1. PbHg2S3 (P3m1): HSE calculated band gap 1.27 eV
2. LiTaRuPb (F-43m): SCAN calculated band gap 1.06 eV
3. C20H26CdN4O12S2 (P-1): r2SCAN+rVV10 calculated band gap 2.57 eV
4. La2Ni3Ge (P-6m2), +0.5% biaxial strain in the (0001) plane: HISS+SOC calculated band gap 0.00 eV
5. BaY4S6 (Cmcm): HSE calculated band gap 0.00 eV
6. Cd3Zn2Te5 (I-4m2): TASK calculated band gap 2.17 eV [measured: Zn0.40Cd0.60Te (alloy, F-43m): band gap 1.84 eV (film, 4.5 K, exciton photoluminescence plus binding energy)]
7. Ag4Al3GaTe8 (Cm), -4.5% strain along [001], no Poisson relaxation: GGA-PBEsol calculated band gap 0.00 eV
8. LaAg3P2S8 (C2/c): HSE calculated band gap 3.04 eV
9. HfTiBr6 (P-31m): rev-vdW-DF2 calculated band gap 0.00 eV
10. Ge2MnSe4 (R-3m), 3 GPa: SOGGA calculated band gap 0.00 eV
11. SrPdAu4 (P-6m2): HSE calculated band gap 0.00 eV
12. B-Ta2O5 (C2/c), +0.75% uniaxial strain along [100]: TM calculated band gap 3.24 eV [measured: unstrained Ta2O5 (phase not stated): band gap 3.9 eV]
13. BeHgZn2S4 (I-42m): HSE calculated band gap 2.80 eV
14. BaSrCa4P2Bi2 (I4mm): DD-RSH-CAM calculated band gap 1.61 eV
15. YMgB4 (P6/mmm), m/n superlattice, m = 2, n = 2: HSE calculated band gap 0.00 eV
16. ZnAl2Te4 (zinc aluminum telluride) (I-4): r²SCAN calculated band gap 2.16 eV
17. Cu3VSSe3 (R3m): MN12-L calculated band gap 1.12 eV
18. Zr2NiGeSi (C2/m): HISS calculated band gap 0.00 eV
19. LiYAs2O7 (C2): HSE calculated band gap 5.82 eV
20. BaCaBiBr (R-3m): DD-r2SCANH calculated band gap 3.07 eV
21. Rb3KTl2Br6 (C2/m): r2SCAN+rVV10 calculated band gap 3.99 eV
22. BaSrNb4O12 (SBN50) (P4/mmm): r²SCAN calculated band gap 1.88 eV [measured: Sr0.5Ba0.5Nb2O6 (tetragonal tungsten bronze, P4bm): band gap 3.26 eV (ceramic, spectroscopic ellipsometry)]
23. SbSiTe3 (R-3): r2SCAN+rVV10 calculated band gap 0.72 eV [measured: band gap 0.6 eV (powder, optical absorption edge)]
24. Zn3V9O16 (C2): HSE calculated band gap 1.47 eV
25. Li5HCl4 (I4/mmm): HSE calculated band gap 5.81 eV
26. Ag2TeS3 (Cc): r²SCAN calculated band gap 1.58 eV
27. HfZr2MoC4 (C2/m): r²SCAN calculated band gap 0.00 eV
28. MnPt5Se (P4/mmm): r²SCAN calculated band gap 0.00 eV
29. CaMgCu (P21/c), (110) surface, 8.3 Å film: HSE calculated band gap 0.00 eV
30. KNbN2 (Pbca): r²SCAN calculated band gap 2.54 eV
31. AuSe (C2/m): r2SCANh calculated band gap 0.70 eV [measured: band gap 0.6 eV (α, bulk)]
32. VICl (C2/m): HSE calculated band gap 3.74 eV